Computed values

ordered Ga0.5Al0.5N in P4/mmm | N12 | mean atomic volume 8.7 Å³/atom
Hf3CoRh2Bi3 in Imm2 | DFT (r2SCAN) | mean atomic volume 20.9 Å³/atom
V2IrTe6 in C2/m, (100) surface, 9.6 Å film | DFT (LDA) | DOS near E_F (about ±0.2 eV) 0.867 states/eV per atom | spin polarisation in the vicinity of the Fermi level 67.52 % | largest single-site spin moment (m_max) 1.570 Bohr magnetons
Sr2VWO6 in C2/m | r²SCAN+U | average Bader volume of Sr 15.7 Å³ | average Bader volume of V 7.7 Å³ | average Bader volume of W 9.3 Å³ | average Bader volume of O 12.5 Å³
4H-SnS2, +5.4% shear strain between [0001] and [1-100] | B3LYP | theoretical bandgap energy 2.67 eV [observed: unstrained SnS2 (4-layer polytype, P63mc): band gap 2.22 eV (optical absorption)]
Fe2Co3Ge in P-3m1, -3% uniaxial strain along [0001], other dimensions held | WC | DOS near E_F (about ±0.2 eV) 0.887 states/eV per atom | spin polarisation in the vicinity of the Fermi level -58.56 % | largest single-site spin moment (m_max) 2.740 Bohr magnetons
Mg2Pt9Sb in P4/mmm, neutral Pt monovacancy (V_{Pt}) (site 2 of 4), 24-atom cell, from the pure elements | SOGGA | E_f 1.82 eV
Mg2CoH5 in P4/nmm, (100) surface, ending in 2 H over Mg2CoH | DFT (r2SCAN) | surface energy σ 0.88 J m⁻²